Calculated properties

At the r2SCAN+U level, a (11-1)-oriented surface of Ag2CuFeF7 (space group C2/c) (2 F termination above F, from the bulk band edges) shows a CBM depth below vacuum of 5.29 eV. At the DFT (r2SCAN) level, Mo2NbSnS8 (space group Amm2) (under uniaxial strain of -1.6% in the [001] direction) shows a DOS within ~0.4 eV of EF of 0.364 states/eV per atom. According to hybrid DFT (HSE06), cubic magnesium peroxide (under biaxial strain of -4.5% in the (001) plane, other dimensions fixed) has a lowest optical-branch frequency at the BZ center (negative for an imaginary mode) of 216.7 cm-1. At the r2SCAN with HSE06 band edges level, O_{S} in 2H-zinc(II) sulfide (at the defect's most favorable μ limit) shows a ΔEf(q = 0) with the Fermi energy at the VBM of 0.63 eV, a ΔEf(q = -1) with the Fermi energy at the VBM of 4.18 eV and a ΔEf(q = -2) with the Fermi energy at the VBM of 7.81 eV. According to DFT (r2SCAN), CaLaGa4 (space group Immm) has a L* value of 73, a CIELAB a* of 5, a color parameter b* of 0.00 and a C*ab of 5. At the SevenNet-l3i5 (machine-learned potential) level, BaMg2LaMn (space group P4/mmm) shows a formation energy of 0.21 eV per atom. According to DFT (r2SCAN), eitelite Na2Mg(CO3)2 has a bulk modulus B0 of 76 GPa. In experiments on it, the bulk modulus is 71.1 GPa (single crystal, synchrotron single-crystal XRD in a diamond-anvil cell to 13.7 GPa). According to DFT (r2SCAN), Pd2Au (space group Immm) has an absorptive part of the interband relative permittivity at 3 eV of 9.9 and an absorptive part of the interband relative permittivity at 5 eV of 4.9.